Computed values

r2SCAN+rVV10 predicts that thallium neodymium sulfide (TlNdS₂) in #166 has an isochoric heat capacity CV at T = 50 K of 41.6 J/(mol K), an isochoric heat capacity CV at T = 100 K of 70.0 J/(mol K), an isochoric heat capacity CV at T = 200 K of 90.0 J/(mol K), an isochoric heat capacity CV at T = 298 K of 95.2 J/(mol K), an isochoric heat capacity CV at T = 600 K of 98.4 J/(mol K) and an isochoric heat capacity CV at T = 1000 K of 99.2 J/(mol K).
PBEsol predicts that strontium magnesium germanide (SrMg₄Ge₃) in #123 has a minimum optical phonon frequency ω_min at the Γ point (imaginary modes negative) of 68.98 cm⁻¹, a directionally averaged linear coefficient of thermal expansion (CTE) at 300 K of 16.18 ppm/°C, a Grüneisen parameter at 300 K of 1.435, a CP(T = 300 K) of 192.00 J/(mol K) and an absolute entropy at 298.15 K of 266.72 J/(mol K).
r2SCAN+U predicts that SrCo(SeO4)2 in R-3 has a vibrational entropy S_vib at T = 50 K of 25 J/(mol K), a vibrational entropy S_vib at T = 100 K of 80 J/(mol K), a vibrational entropy S_vib at T = 200 K of 181 J/(mol K), a vibrational entropy S_vib at T = 298 K of 263 J/(mol K), a vibrational entropy S_vib at T = 600 K of 437 J/(mol K) and a vibrational entropy S_vib at T = 1000 K of 581 J/(mol K).
r²SCAN predicts that MnPt12Sb3 in P4/mmm has an energy above the convex hull of 88 meV atom⁻¹, a crystal binding energy relative to isolated atoms of 5.18 eV/atom, a D(EF) of 0.41 per eV per atom, a band-structure Sommerfeld coefficient γ_band of 15.2 mJ/(mol K²), a ρ of 17.62 g/cm³ and a ΔHf (incl. SOC) of -0.208 eV/atom.
PBEsol+DMFT predicts that RhPt₂Zn intermetallic in #12 has an electronic heat capacity coefficient of 7.520 mJ/(mol K²).
PBEsol+DMFT gives NbSiP in #129 an electronic heat capacity coefficient of 2.064 mJ/(mol K²).
PBEsol+DMFT gives vanadium palladium silver sulfide (V₂PdAgS₄) in #164 an electronic heat capacity coefficient of 11.744 mJ/(mol K²).
PBEsol+DMFT gives W3MoN4 in Pmm2 an electronic heat capacity coefficient of 10.592 mJ/(mol K²).
r2SCAN+rVV10, harmonic gives SrPt₅ intermetallic in #191 a phonon ω_max (r2SCAN+vdW) of 237 cm⁻¹, a vibrational entropy at 298 K (dispersion-corrected r2SCAN) of 248.4 J/(mol K), a largest imaginary phonon frequency from dispersion-corrected r2SCAN (given as negative, 0 if none) of 0 cm⁻¹, a single-axis r.m.s. atomic displacement √⟨u²⟩ of Pt at T = 0 K (r2SCAN with van der Waals correction) of 0.02994 Å, a Pt-sublattice mean force constant at the r2SCAN level of 195 N/m and a 1D u_rms(Pt) at 298 K (r2SCAN) of 0.072 Å.
PBEsol gives platinum (Pt) a directionally averaged linear coefficient of thermal expansion (CTE) at 300 K of 8.251 ppm/°C, a Grüneisen parameter at 300 K of 2.570, a CP(T = 300 K) of 25.78 J/(mol K) and an absolute entropy at 298.15 K of 40.70 J/(mol K). In experiments on it, the linear thermal expansion coefficient is 8.9 10⁻⁶/K (99.9% pure), the Grüneisen parameter is 2.54 (derived from expansion, compressibility and heat capacity), the heat capacity is 25.9 J/(mol K) (298.15 K, evaluated compilation) and the standard entropy is 41.8 J/(mol K) (fcc, 298 K).
r²SCAN gives ferroelectric lithium metaniobate (LiNbO3) an average atomic volume at 300 K of 10.77 Å³ per atom, a crystal density (300 K) of 4.56 g/cm³, a static bulk modulus of 116 GPa, a bulk modulus of elasticity at 0 K of 110 GPa, a bulk modulus of elasticity at 300 K of 107 GPa and an isobaric heat capacity at 300 K of 96.5 J/(mol K). In the lab, it shows a volume of 10.63 Å³/atom (293 K, diffraction), a density of 4.6 g/cm³, a bulk modulus of 117.38 GPa (trigonal, single crystal, 298 K, Hill average of single-crystal constants, adiabatic, ultrasonic pulse) and a heat capacity of 93 J/(mol K) (hexagonal, single crystal).
PBEsol predicts that hexagonal-diamond germanium (Ge) in #194 has a directionally averaged linear coefficient of thermal expansion (CTE) at 300 K of 5.081 ppm/°C, a Grüneisen parameter at 300 K of 0.618, a CP(T = 300 K) of 23.17 J/(mol K) and an absolute entropy at 298.15 K of 32.66 J/(mol K). In experiments on Ge (Fd-3m), the linear thermal expansion coefficient is 5.8 10⁻⁶/K (p-type) and the Grüneisen parameter is 0.72 (298 K). In experiments on Ge (cubic, Fd-3m), the standard entropy is 31.09 J/(mol K) (298.15 K). In experiments on Ge (diamond, Fd-3m), the heat capacity is 22.5 J/(mol K) (300 K).
r²SCAN predicts that CoNi14Ru in Amm2 has an energy above the convex hull of 48 meV atom⁻¹, a crystal binding energy relative to isolated atoms of 4.72 eV/atom, a D(EF) of 1.06 per eV per atom, a band-structure Sommerfeld coefficient γ_band of 40.2 mJ/(mol K²) and a ρ of 9.42 g/cm³.
r²SCAN gives strontium zinc silicide (SrZnSi) in #187 an energy above the convex hull of 24 meV atom⁻¹, a crystal binding energy relative to isolated atoms of 3.14 eV/atom, a D(EF) of 0.35 per eV per atom, a band-structure Sommerfeld coefficient γ_band of 2.49 mJ/(mol K²) and a ρ of 4.19 g/cm³. Measurements on SrZnSi (Ni2In type, P63/mmc) find a density of 4.13 g/cm³ (direct density measurement).
PBEsol+DMFT gives Ni₂Al intermetallic in #140 an electronic heat capacity coefficient of 6.090 mJ/(mol K²).
r²SCAN gives PdCu₂Au₃In₃ intermetallic in #189 an energy above the convex hull of 106 meV atom⁻¹, a crystal binding energy relative to isolated atoms of 3.42 eV/atom, a D(EF) of 0.36 per eV per atom, a band-structure Sommerfeld coefficient γ_band of 7.56 mJ/(mol K²), a ρ of 12.48 g/cm³ and a ΔHf (incl. SOC) of -0.164 eV/atom.
PBEsol+DMFT gives Ni₂Ag₃Cu₂ intermetallic in #12 an electronic heat capacity coefficient of 12.663 mJ/(mol K²).
r²SCAN gives barium terbium zinc oxide (BaTb₂ZnO₅) in #62 a vibrational entropy S_vib at T = 50 K of 18.9 J/(mol K), a vibrational entropy S_vib at T = 100 K of 64.8 J/(mol K), a vibrational entropy S_vib at T = 200 K of 154.8 J/(mol K), a vibrational entropy S_vib at T = 298 K of 225.0 J/(mol K), a vibrational entropy S_vib at T = 600 K of 367.2 J/(mol K) and a vibrational entropy S_vib at T = 1000 K of 478.8 J/(mol K).
r2SCAN+rVV10 predicts that amorphous Lu₂O₃/SiO₂-doped Al₂O₃ (11.4 mol% Lu₂O₃ and 9.5 mol% SiO₂) (remark: a learned potential made the glass) has a S_vib(300 K) of 1.73 k_B per atom and a phonon zero-point energy of 88.2 meV atom⁻¹.
PBEsol+DMFT predicts that tungsten molybdenum vanadium telluride (W₂MoVTe₈) in #156 (-1.5% biaxial strain in the (0001) plane) has an electronic heat capacity coefficient of 19.61 mJ/(mol K²).
r²SCAN gives Ti₃V₄Mo₂ intermetallic in #12 an energy above the convex hull of 32 meV atom⁻¹, a crystal binding energy relative to isolated atoms of 4.93 eV/atom, a D(EF) of 1.08 per eV per atom, a band-structure Sommerfeld coefficient γ_band of 22.86 mJ/(mol K²) and a ρ of 6.57 g/cm³.
PBEsol+DMFT predicts that nickel indium selenide (Ni₃In₂Se₂) in #166 (-1.5% biaxial strain in the (11-20) plane) has an electronic heat capacity coefficient of 10.199 mJ/(mol K²).
PBEsol+DMFT predicts that Co₂Pt₃Ni₂ intermetallic in #107 has an electronic heat capacity coefficient of 112.56 mJ/(mol K²).
PBEsol+DMFT gives TaNb2W3 in P4/mmm an electronic heat capacity coefficient of 9.438 mJ/(mol K²).